{"compound": "Ru", "space_group": "R-3m", "observed": "Ru (P63/mmc): product of resistivity and mean free path = 5.06 10⁻¹⁶ Ω m² (film, by Fuchs' model, Fuchs-Sondheimer fit of resistivity against thickness)", "method": "r2SCAN", "ωp [eV]": 7.67, "vF,rms [×10⁵ m/s]": 6.08, "ρ0 × λ [×10⁻¹⁶ Ω m²]": 5.53, "minimum plasma energy ħω_p [eV]": 5.28, "plasma frequency along the direction where it is highest [eV]": 8.61, "resistivity × MFP along the best axis [×10⁻¹⁶ Ω m²]": 4.55}
{"compound": "Co5Ni3B4", "space_group": "#38", "method": "optPBE-vdW", "magnetic moment [μB/atom]": 0.32}
{"compound": "fluorite-type PtAl2", "space_group": "Fm-3m", "system": "-3.6% uniaxial strain along [001], other dimensions held", "method": "MEAM (force field)", "strain energy Es [meV/atom]": 7.878, "applied uniaxial stress (σ > 0 for tension) [GPa]": -4.533}
{"compound": "Sr2Mg12Sn7", "space_group": "#147", "method": "r2SCAN", "remark": "metallic, and in good metals electrons carry most of the heat", "B/G ratio": 1.53, "P-wave velocity VP [km s⁻¹]": 4.56, "vt [km s⁻¹]": 2.69, "Debye sound velocity vD [km s⁻¹]": 2.99, "θD [K]": 301, "κ_min [W/mK]": 0.63}
{"compound": "In6MoO12", "space_group": "#148", "system": "In-site vacancy, in the growth that favours it most", "method": "r²SCAN with HSE06 band edges", "remark": "further charges may be stable", "defect formation energy of the +2 charge state for EF at the valence band edge [eV]": 1.01, "defect formation energy of the +1 charge state for EF at the valence band edge [eV]": 2.90, "defect formation energy of the 0 charge state for EF at the valence band edge [eV]": 4.77, "defect formation energy of the -1 charge state for EF at the valence band edge [eV]": 6.87, "defect formation energy of the -3 charge state for EF at the valence band edge [eV]": 9.88}
{"compound": "Pd9BiSb2", "space_group": "#123", "method": "r2SCAN", "bandwidth of hyperbolic dispersion [eV]": 0.00, "mean imaginary part of the interband dielectric function from 800 to 2500 nm": 24}
{"compound": "SrY2Ge2", "space_group": "#127", "method": "r2SCAN", "ωp [eV]": 1.76, "vF,rms [×10⁵ m/s]": 3.05, "ρ0 × λ [×10⁻¹⁶ Ω m²]": 50.1, "minimum plasma energy ħω_p [eV]": 1.70, "plasma frequency along the direction where it is highest [eV]": 1.79, "resistivity × MFP along the best axis [×10⁻¹⁶ Ω m²]": 49.8}
{"compound": "Cs2AgPuBr6", "space_group": "P-3m1", "method": "r²SCAN+rVV10", "modulus of the Pu atomic spin moment with SO coupling [μ_B]": 4.61, "spin contribution to the total magnetic moment with SOC [μB per formula unit]": 4.86}
{"compound": "Ba2CuAu6Ge", "space_group": "R-3m", "method": "r2SCAN", "ε2^inter(0.5 eV)": 44, "ε2^inter(0.75 eV)": 30, "ε2^inter(1 eV)": 24, "ε2^inter(1.25 eV)": 19, "ε2^inter(1.5 eV)": 17, "ε2^inter(2 eV)": 11}
{"compound": "calcium monoaluminate", "space_group": "#11", "system": "+2.4% uniaxial strain along [100]", "observed": "unstrained CaAl2O4 (P21/c): refractive index = 1.643 (at 589 nm, single value)", "method": "PBEsol", "frequency of the lowest Γ-point optical mode (negative values denote imaginary frequencies) [1/cm]": 141.0, "average ε∞": 3.333, "mean long-wavelength refractive index": 1.826}
{"compound": "InGaP (In fraction 0.5)/In0.0625Al0.6875Ga0.25As0.125P0.875 interface on GaAs(001)", "method": "HSE06 + spin-orbit coupling", "conduction band offset ΔEc (positive if lower in the first layer) [eV]": -0.255, "valence band offset ΔEv (positive if lower in the second layer) [eV]": 0.195, "computed energy gap of the first layer [eV]": 1.94, "computed energy gap of the second layer [eV]": 1.88}
{"compound": "NaAgAs2O6", "space_group": "#15", "method": "r2SCAN", "formation energy [eV atom⁻¹]": -1.29}
{"compound": "Nb6MoMn", "space_group": "#139", "system": "(101) facet, half a layer of Nb termination above Mn", "method": "r2SCAN", "work function [eV]": 3.94}
{"compound": "Li2Ga2GeS6", "space_group": "Fdd2", "system": "at 300 K", "method": "r2SCAN", "upper cut-off frequency enclosing 50% of the integrated spectral thermal conductivity κ(ω) [1/cm]": 41, "upper cut-off frequency enclosing 90% of the integrated spectral thermal conductivity κ(ω) [1/cm]": 93}
{"compound": "colquiriite-type LiCaNiF6", "system": "neutral Li-site vacancy, Li-rich", "method": "r²SCAN+U", "variation of the total magnetic moment [μ_B]": 3}
{"compound": "La6Al2SiS14", "space_group": "#143", "method": "r2SCAN", "Fröhlich polaron constant α of conduction electrons": 1.98, "stabilisation energy of the electron polaron [meV]": 69, "electron polaron mass [m_e]": 1.3, "Fröhlich α (holes)": 1.94, "binding energy of the hole polaron [meV]": 69, "hole effective mass including the polaron correction [m_e]": 1.3}
{"compound": "Fm-3m TiC (100) with a Fd-3m TiW (100) [bcc (100)] overlayer", "method": "r²SCAN+rVV10", "ideal work of separation [J m⁻²]": 4.89, "shortest interatomic distance across the interface [angstrom]": 2.02, "contact potential Vc [eV]": -0.52}
{"compound": "MnCo2Pb", "space_group": "Fm-3m", "system": "+1.5% uniaxial strain along [001], other dimensions held", "method": "PBEsol+SOC", "magnetic moment [μB/atom]": 1.27}
{"compound": "Ca3Ag6Sn5", "space_group": "#71", "method": "r2SCAN", "DOS at EF [per eV per atom]": 0.39}
{"compound": "C14H22Cl4N2NiO10", "space_group": "#2", "method": "r²SCAN+rVV10 shifted to the HSE06 gap", "principal refractive index at 589 nm (37° from a)": 1.60, "refractive index (589 nm, 21° from c)": 1.68, "n (λ = 589 nm, E at 18° to b)": 1.76}
{"compound": "Ca5Mn3Cl16", "space_group": "#8", "method": "r²SCAN+U+rVV10", "volume magnetization μ0M [T]": 0.092}
{"compound": "VCr14Mn", "space_group": "#65", "method": "r2SCAN", "mean Bader charge on vanadium atoms [e]": 0.50, "mean Bader charge on chromium atoms [e]": -0.01, "mean Bader charge on manganese atoms [e]": -0.33}
{"compound": "In0.4375Ga0.5625As0.75P0.25/In0.9375Al0.0625As0.6875P0.3125 interface on InP(001)", "method": "HSE06 + spin-orbit coupling", "conduction band offset ΔEc (positive if lower in the first layer) [eV]": -0.078, "valence band offset ΔEv (positive if lower in the second layer) [eV]": 0.040, "computed energy gap of the first layer [eV]": 0.808, "computed energy gap of the second layer [eV]": 0.771}
{"compound": "C18H14Cl2CoN4", "space_group": "#7", "method": "r²SCAN+rVV10", "Co 3d orbital occupancy per atom": 7.3, "occupied Co 3d band center relative to the valence band maximum [eV]": -2.10, "C 2p orbital occupancy per atom": 2.8, "occupied C 2p band center relative to the valence band maximum [eV]": -5.33, "N 2p orbital occupancy per atom": 3.2, "occupied N 2p band center relative to the valence band maximum [eV]": -6.13}
{"compound": "Cu3Ga3SiSe8", "space_group": "#81", "system": "Sm atom occupying a Cu lattice site, site 1a at 0 0 0", "method": "r²SCAN with HSE06 band edges", "remark": "further charges may be stable", "zero-phonon line (ZPL) for hole capture at q = 0 [eV]": 1.53, "Franck–Condon shift for hole capture at charge 0 [eV]": 0.54, "mean energy of the phonons coupled to hole capture by a centre of charge 0 [meV]": 18, "lower-bound estimate of the Huang–Rhys parameter S for hole trapping in charge state 0": 29.9, "classical barrier for nonradiative hole capture in charge state 0 [eV]": 0.44, "free-to-bound emission peak (radiative hole capture, initial q = 0) [eV]": 0.98}
{"compound": "Cs3PaCl7", "space_group": "#8", "method": "r²SCAN+rVV10", "local magnetic moment on Pa [μ_B]": 0.92}
{"compound": "Y4NiGa3", "space_group": "#25", "method": "r2SCAN", "average volume per atom [Å3/atom]": 23.0}
{"compound": "TaNi7", "space_group": "#225", "method": "MACE-MPA-0 (machine-learned potential)", "formation energy [eV atom⁻¹]": -0.12}
{"compound": "MgZn4SSe4", "space_group": "I-4m2", "system": "-1% uniaxial strain along [001]", "method": "PBEsol", "computed electronic band gap [eV]": 1.58}
{"compound": "La2YMgFe", "space_group": "#123", "method": "r2SCAN", "shear modulus [GPa]": 18.4, "Young's modulus [GPa]": 47.9, "transverse contraction ratio": 0.30, "D_calc [g/cc]": 5.01, "bulk modulus B [GPa]": 40.7, "universal anisotropy factor AU": 0.22}
{"compound": "wurtzite-derived cadmium germanium nitride", "method": "r2SCAN", "peak center of the strongest Raman line [1/cm]": 560, "percent area of the most intense Raman band": 51, "Raman efficiency (strongest line) [×10⁻⁹ per cm per sr]": 200, "total Raman scattering efficiency [×10⁻⁹ per cm per sr]": 390, "directionally averaged high-frequency permittivity": 6.10}
{"compound": "CsPrS2", "space_group": "#166", "system": "p-type conduction", "method": "r²SCAN + spin-orbit coupling", "Seebeck coefficient at 300 K and a carrier concentration of 1e+18 cm⁻³ [μV/K]": 543, "Seebeck coefficient at 300 K and a carrier concentration of 1e+19 cm⁻³ [μV/K]": 350, "Seebeck coefficient at 300 K and a carrier concentration of 1e+20 cm⁻³ [μV/K]": 187, "Seebeck coefficient at 300 K and a carrier concentration of 1e+21 cm⁻³ [μV/K]": 99}